We ran r2SCAN+rVV10 on ZrCl4 (space group #13) and found that its V/N is 27 Å³/atom. As measured, it has a volume of 27.82 Å³/atom (diffraction).